At the TPSS level, substitutional O on the N site (site 3 of 3) in rhombohedral Sc3Al2N5 [R-3m] (site fraction 1/20) (remark: doubtful: it includes the strain energy of another functional's geometry) shows a substitutional energy of -2.76 eV. At the r2SCAN+U level, the random-alloy phase of YVxCr1−xO3 (x = 0.75) [Pnma] shows a ΔE_mix of 1.9 meV per atom, a symmetric Margules parameter W of 0.051 eV per shared site, a total spin moment per atom of 0.45 μ_B/atom, a density of 5.57 g cm⁻³ and a relative volume of mixing ΔV_mix/V_Vegard of 0.1 %. According to r2SCAN, tetragonal perovskite PbTiO3 has a max. polar LO freq. of 860 cm-1. At the r2SCAN level, rhombohedral CrBiSe2 [R-3m] shows an enthalpy of formation of -0.59 eV per atom. According to r2SCAN, amorphous Fe59P23Si18 (remark: a learned potential made the glass) has a density of 6.34 g cm⁻³. According to LDA, Pb5CdS6 [C2/m] (remark: doubtful) has an average electron effective mass of 0.20 m0. At the PBEsol+U, on the structure from r2SCAN+U level, monoclinic FeTi6TaO16 [C2/m] shows an electronic contribution to the dielectric constant of 7.65. At the r2SCAN level, LaIrSiP [P4/nmm] shows a principal EFG component V_zz at the La site of 6.43 ×10²¹ V/m², an asymmetry parameter η of the La EFG tensor of 0.00, an absolute value of eQV_zz/h at the lanthanum nucleus of 32.0 MHz, a position of the highest-frequency peak in the lanthanum NQR spectrum of 6.87 MHz and an asymmetry parameter η of the Si EFG tensor of 0.00. According to PBEsol ΔSCF, scaled to measurement, elpasolite Cs2NaLaI6 has an estimated lowest 4f→5d absorption energy of Ce³⁺ of 3.41 eV. At the PET-OMat-S (machine-learned potential) level, PtPdCoNi3 [R3m] shows a Debye temperature Θ_D from the average sound velocity of 341.4 K. At the HSE06 + SOC level, hexagonal SrCuP [P6_3/mmc] shows a 300 K thermoelectric power (TEP) without doping of 229 uV/K, a 600 K thermoelectric power (TEP) without doping of 135 uV/K and a 900 K thermoelectric power (TEP) without doping of 99 uV/K. According to rev-vdW-DF2, VSe2 [P63/mmc] (remark: the magnetic order is undecided) has a largest atomic magnetic moment of 0.75 Bohr magnetons, a saturation magnetization of 0.00 T, a magnitude of the spin polarisation P at the Fermi energy of 0.00 % and an energy by which FM order is favored over the best competing order of -1 meV per magnetic atom. At the r2SCAN level, monoclinic Ni5Pt2Ga2 [C2/m] shows a principal EFG component V_zz at the Ga site of -1.61 ×10²¹ V/m², an asymmetry parameter η of the Ga EFG tensor of 0.23, an absolute value of eQV_zz/h at the gallium nucleus of 6.64 MHz and a position of the highest-frequency peak in the gallium NQR spectrum of 3.35 MHz. According to PET-MAD-S 1.6 (machine-learned potential), tetragonal Ca3MgCdAl [I4/mmm] has a modulus of rigidity (Hill average) of 18.58 GPa, a Hill Young's modulus E_H of 46.38 GPa, an ω_max(Γ) of the simulation cell of 221.3 cm-1, a Ca3Mg2Al–Ca3Cd2Al mixing energy (P4/mmm endmembers as reference) of 5.393 meV per atom, a Poisson's ratio (Hill) of 0.248 and an isotropic aggregate V_P of 4.449 km s⁻¹. According to an independent-particle absorption spectrum (r2SCAN, shifted to G0W0's gap), orthorhombic Sc2S3 [Fddd] (gap: G0W0, wavelength: 589, thickness: 500) has a calculated optical absorption edge minus bandgap of 0.75 eV, a refractive index at 589 nm of 2.69 and a birefringence at 589 nm of 0.010. At the r2SCAN level, orthorhombic Hf2BN [Cmcm] shows a Hf 5d projected DOS at the Fermi level (states/eV per Hf atom) of 0.39, a B 2p projected DOS at the Fermi level (states/eV per B atom) of 0.070 and a N 2p projected DOS at the Fermi level (states/eV per N atom) of 0.064. At the HSE06 + SOC level, a ZnxMg1−xSe (x = 0.875)/MgS heterostructure (substrate: GaAs(110)) shows a conduction band offset E_c(MgS) − E_c(Zn0.875Mg0.125Se) of 0.586 eV, a valence band offset E_v(Zn0.875Mg0.125Se) − E_v(MgS) of 1.521 eV, a calculated band gap of Zn0.875Mg0.125Se of 2.425 eV and a calculated band gap of MgS of 4.532 eV. According to r2SCAN+rVV10, rhombohedral BaAcAsTe [R3m] has a calculated smallest valence-to-conduction band separation at the same k-point of 1.28 eV and a calculated fundamental gap including spin–orbit effects of 0.96 eV. According to r2SCAN+rVV10 with HSE06 band edges, substitutional Li on the Cd site in tetragonal CdSiSb2 [I-42d] (in the growth limit that most favours this defect) has a formation energy (charge 0, Fermi level at VBM) of 0.84 eV and a formation energy (charge -1, Fermi level at VBM) of 0.85 eV. According to r2SCAN, Ba2Ag3In4Ga [P-4m2] has a 5p orbital population per Ba atom (occupied states) of 6.0, a Ba 5p-band center vs. E_F (occupied states) of -13.76 eV, a 4d orbital population per Ag atom (occupied states) of 9.8, an Ag 4d-band center vs. E_F (occupied states) of -4.98 eV, a 5s orbital population per In atom (occupied states) of 1.4 and an In 5s-band center vs. E_F (occupied states) of -5.34 eV. According to PBEsol, Cs2KNa3F6 [C2] has a wavenumber of the lowest-lying optical phonon at the Brillouin zone centre (negative if imaginary) of 48.92 cm-1, a mean clamped-ion dielectric constant of 2.160 and a polarization-averaged long-wavelength refractive index of 1.470. At the r2SCAN+U shifted to the HSE06 gap level, monoclinic ZnCoP2O7 [C2] shows a refractive index extrapolated to infinite wavelength of 1.72, an electronic contribution to the dielectric constant of 2.95, a refractive index at 589 nm of 1.73, a long-wavelength birefringence of 0.020, a birefringence at 589 nm of 0.022 and an Abbe number of 65. At the r2SCAN level, triclinic Y16Sc3Al5O36 [P1] shows an enthalpy of formation of -3.71 eV per atom. At the r2SCAN shifted to the HSE06 gap level, orthorhombic Y2GeNbN5 [Cmc2_1] shows a RI at 589 nm (along a) of 3.37, an index of refraction for b-polarized light (589 nm) of 3.11 and an index of refraction for c-polarized light (589 nm) of 3.11. According to r2SCAN, monoclinic Ba2Cd(BO3)2 [C2/m] has a mean Bader basin volume V_Bader of Ba of 22.7 Å^3, a mean Bader basin volume V_Bader of Cd of 14.0 Å^3, a mean Bader basin volume V_Bader of B of 1.6 Å^3 and a mean Bader basin volume V_Bader of O of 14.6 Å^3. According to r2SCAN, rhombohedral Hf2Mn3Si [R-3m] has a shear modulus μ of 105 GPa and a Young's modulus E of 239 GPa. At the r2SCAN level, Cu2TcBr6 [P21/c] shows a largest atomic magnetic moment of 2.06 Bohr magnetons, a saturation magnetization of 0.00 T and an energy by which FM order is favored over the best competing order of -23 meV per magnetic atom. At the r2SCAN+U level, Cs3Tl2NpF9 [P-3m1] shows an enthalpy of formation of -3.00 eV per atom. According to r2SCAN, Sr2CuAgN [P4/mmm] has a mean Bader basin volume V_Bader of Sr of 19.5 Å^3, a mean Bader basin volume V_Bader of Cu of 19.2 Å^3, a mean Bader basin volume V_Bader of Ag of 34.8 Å^3 and a mean Bader basin volume V_Bader of N of 15.8 Å^3. According to r2SCAN, amorphous Fe44P25Co17Si14 (remark: a learned potential made the glass) has a density of 6.60 g cm⁻³. At the HSE06 level, tetragonal K2ScAlO4 [I-4] shows a calculated smallest valence-to-conduction band separation at the same k-point of 5.45 eV and a calculated fundamental gap including spin–orbit effects of 5.45 eV. According to HSE06, a (112)-oriented surface of monoclinic Ge5Si11 [Cm] (terminated by Ge3Si5 over Ge2Si6, from the bulk band edges) has a VBM depth below vacuum of 5.05 eV.